DFT results

Crystal  Symmetry  System  Theory  Mean atomic volume [Å^3/atom]  measured
Ba<sub>4</sub>Ga<sub>2</sub>S<sub>5</sub>Te<sub>2</sub>  P4/mbm, tetragonal  -  r2SCAN+rVV10  28  -
Br<sub>2</sub>O<sub>6</sub>Sb<sub>4</sub>Sr  I4/mmm, tetragonal  +0.75% biaxial strain in the (001) plane  rVV10  19  -
LaPt<sub>2</sub>Ti<sub>2</sub>  I4/mmm, tetragonal  -  DFT (r2SCAN)  21  -
AgGa<sub>2</sub>Pd<sub>8</sub>  C2/m, monoclinic  -  DFT (r2SCAN)  15  -
Cu<sub>5</sub>FO<sub>4</sub>  P-1, triclinic  -  DFT (r2SCAN)  11  -
AlMoNbTa  P4mm, tetragonal  -  LAK  17  -
CdNiO<sub>4</sub>Rh  Imma, orthorhombic  -  r2SCAN+U  12  -
N<sub>4</sub>Ta<sub>2</sub>TiZr  Pmm2, orthorhombic  -  DFT (r2SCAN)  11  -
Co<sub>2</sub>Mo  Immm, orthorhombic  +1% biaxial strain in the (001) plane  DFT (PBEsol)  12  -
Sc<sub>6</sub>SeTe<sub>8</sub>  P3m1, trigonal  +1% biaxial strain in the (0001) plane  rev-vdW-DF2  29  -
GeHgS  P3m1, trigonal  -  rev-vdW-DF2  26  -
La2AuZnSiGe  P-6m2  1 + 1 superlattice  DFT (PBEsol)  23  -
La3FeSb  P4mm  -  DFT (PBEsol)  27  -
AlV<sub>2</sub>  Cmcm, orthorhombic  -  r2SCAN+D3(BJ)-ATM  14  -
Al<sub>8</sub>Nb  I4/mmm, tetragonal  -  hybrid DFT (HSE06)  16  -
C<sub>11</sub>H<sub>11</sub>N<sub>3</sub>O  P-1, triclinic  -  r2SCAN+rVV10  9  -
ZnGaSb2  I-42d  -  r2SCAN+rVV10  28  -
Ba2In2O5  C2/m  -  hybrid DFT (HSE06)  17  Ba2In2O5 (Ima2): volume 16.97 Å³/atom (diffraction)
zinc orthosilicate phase II  -  at 7.5 GPa  DFT (r2SCAN)  11  Zn2SiO4 (R-3) at ambient pressure: volume 12.52 Å³/atom (diffraction)
ZnTc2O8  P-3m1  -  rev-vdW-DF2  16  -
MnPd8Ge2  Cm  -  DFT (r2SCAN)  15  -
Sc3Ru2Co  P4/mmm  -  DFT (PBEsol)  15  -
AgPt<sub>6</sub>Zr  Amm2, orthorhombic  -  SevenNet-l3i5 (machine-learned potential)  16  -
CdSSe<sub>5</sub>Zn<sub>5</sub>  P3m1, trigonal  -2.4% uniaxial strain along [11-20]  DFT (PBEsol)  23  -
n = 3 Ruddlesden–Popper O<sub>10</sub>Sr<sub>4</sub>Ti<sub>3</sub>  -  -  r2SCAN+rVV10  13  -
β-gallia  -  -2% biaxial strain in the (001) plane  GFN1-xTB (tight binding)  11  unstrained Ga2O3 (C2/m): volume 10.44 Å³/atom (273 K, diffraction)
CoRh3Al4  P4/mmm  -  DFT (r2SCAN)  13  -
NaP<sub>2</sub>S<sub>6</sub>Yb  P-1, triclinic  -  DFT (r2SCAN)  23  -
Th2CF2  P-3m1  -  DFT (r2SCAN)  17  -
In3GaP2Sb2  Cm  -  hybrid DFT (HSE06)  29  -
In5As2Sb3  Imm2  -  DFT (PBEsol)  32  -
NiSc2O4  P21/c  -  r2SCAN+U  11  -